{"compound": "orthorhombic Ag8GeS6", "space_group": "No. 33", "expt.": "formation enthalpy -310 kJ/mol, or -0.214 eV/atom (298 K, EMF)", "method": "r²SCAN-L", "formation energy from the elements [eV per atom]": -0.2}
{"compound": "monoclinic LuCrO4Cl", "space_group": "No. 12", "method": "r2SCAN meta-GGA", "mean net atomic charge of Lu from Bader analysis [e]": 2.27, "mean net atomic charge of Cr from Bader analysis [e]": 2.23, "mean net atomic charge of Cl from Bader analysis [e]": -0.70, "mean net atomic charge of O from Bader analysis [e]": -0.95}
{"compound": "tetragonal ZrTi4Ni", "space_group": "No. 123", "method": "r2SCAN meta-GGA", "mean Bader basin volume V_Bader of Zr [Å^3]": 22.7, "mean Bader basin volume V_Bader of Ni [Å^3]": 17.8}
{"compound": "tetragonal Rb2PoBr6", "space_group": "No. 87", "method": "r²SCAN+rVV10", "E_hull [meV/atom]": 0.0, "E_coh [eV per atom]": 2.71, "ρ_calc [g/cm^3]": 4.53, "DFT+SOC formation energy [eV per atom]": -1.210}
{"compound": "CuAu-ordered copper indium sulfide", "system": "+3% (100) biaxial strain", "expt.": "unstrained CuInS2 (I-42d): volume 21.22 Å³/atom (diffraction)", "method": "HSE06 hybrid DFT", "V/N [Å^3/atom]": 22}
{"compound": "D0a MoNi3", "system": "+2.4% (001) biaxial strain, out-of-plane dimension fixed", "method": "DFT (PBEsol)", "density of states within about 0.2 eV of the Fermi energy [states/eV per atom]": 0.864, "E_strained − E_unstrained [meV/atom]": 22.86, "mean in-plane stress σ∥ (positive = tensile) [GPa]": 12.52}
{"compound": "Tl2PaTe3", "space_group": "C2/m", "method": "r²SCAN+rVV10", "E_hull [meV/atom]": 0.0, "E_coh [eV per atom]": 3.92, "ρ_calc [g/cm^3]": 7.82}
{"compound": "W2FeB2", "space_group": "Immm", "method": "r2SCAN meta-GGA", "remark": "the magnetic order is undecided", "highest magnetic moment on any atom [μ_B]": 1.61, "saturation magnetic polarisation Js [T]": 0.00, "magnitude of the spin polarization at the Fermi level [%]": 0.00, "E(lowest non-FM order) − E(FM) [meV per magnetic atom]": -2}
{"compound": "monoclinic CaTe2F10", "space_group": "No. 15", "system": "electrons as charge carriers", "method": "r²SCAN + spin-orbit coupling", "Seebeck coefficient α for a doping density of 1e+18/cm³ at 600 K [μV K⁻¹]": -721, "Seebeck coefficient α for a doping density of 1e+19/cm³ at 600 K [μV K⁻¹]": -523, "Seebeck coefficient α for a doping density of 1e+20/cm³ at 600 K [μV K⁻¹]": -325, "Seebeck coefficient α for a doping density of 1e+21/cm³ at 600 K [μV K⁻¹]": -136}
{"compound": "Na16In4GeTe12", "space_group": "I23", "method": "HSE06 hybrid DFT", "computed smallest direct band-gap energy Eg,dir [eV]": 1.88, "ρ_calc [g/cm^3]": 4.01, "energy relative to competing phases [meV/atom]": 41}
{"compound": "monoclinic ScTaS4", "space_group": "No. 13", "system": "spin-restricted", "method": "r²SCAN+rVV10", "V/N [Å^3/atom]": 21}
{"compound": "monoclinic MnGaBrCl4", "space_group": "No. 12", "method": "HSE06 hybrid DFT", "computed smallest direct band-gap energy Eg,dir [eV]": 4.40}
{"compound": "Be3CdTe4", "space_group": "P-43m", "method": "HSE06 hybrid DFT", "ρ_calc [g/cm^3]": 5.318, "average nearest-neighbor distance [Å]": 2.518, "unit-cell edge length a [Å]": 5.876, "mean Cd-site bond distance (CN = 4) [Å]": 2.735}
{"compound": "orthorhombic Cu2ZnTi2Ta2O12", "space_group": "No. 16", "method": "r²SCAN+U", "remark": "the magnetic order is undecided", "highest magnetic moment on any atom [μ_B]": 0.70, "saturation magnetic polarisation Js [T]": 0.00, "E(lowest non-FM order) − E(FM) [meV per magnetic atom]": -2}
{"compound": "orthorhombic GaBN2", "space_group": "No. 39", "method": "rev-vdW-DF2", "formation energy from the elements [eV per atom]": -0.7}
{"compound": "tetragonal Hf2ZrGeO8", "space_group": "No. 121", "method": "HSE06@PBE", "computed band gap [eV]": 6.3}
{"compound": "tetragonal TlSn2Br5", "space_group": "No. 140", "method": "r²SCAN+rVV10", "energy separation between the two highest valence bands [eV]": 0.03}
{"compound": "Rb3U3ZrS8", "space_group": "R-3m", "method": "r²SCAN+rVV10", "E_hull [meV/atom]": 18, "E_coh [eV per atom]": 5.19, "ρ_calc [g/cm^3]": 5.09, "DFT+SOC formation energy [eV per atom]": -1.771}
{"compound": "cubic Mn3Ni", "space_group": "No. 225", "method": "r2SCAN meta-GGA", "formation energy from the elements [eV per atom]": -0.1}
{"compound": "orthorhombic BaPbSnO4", "space_group": "No. 36", "method": "GAM", "remark": "doubtful", "average electron effective mass [mₑ]": 0.58}
{"compound": "rhombohedral K3CaIrO6", "space_group": "No. 167", "method": "HSE06 hybrid DFT", "largest magnitude of the magnetisation integrated over one Ir-centred atomic sphere [μ_B]": 0.80, "largest magnitude of the magnetisation integrated over one O-centred atomic sphere [μ_B]": 0.12}
{"compound": "rhombohedral lanthanum ferrite", "method": "r²SCAN+U", "electron mass m* in the basal (ab) plane [mₑ]": 19, "conduction-band effective mass along c [mₑ]": 15}
{"compound": "Hf5N2", "space_group": "C2/c", "method": "r2SCAN meta-GGA", "V/N [Å^3/atom]": 16}
{"compound": "monoclinic KOsOCl4", "space_group": "No. 12", "system": "freestanding sheet, 2-layer stack", "method": "r²SCAN+D3(BJ)", "cleavage energy Ecl [J/m2]": 0.3}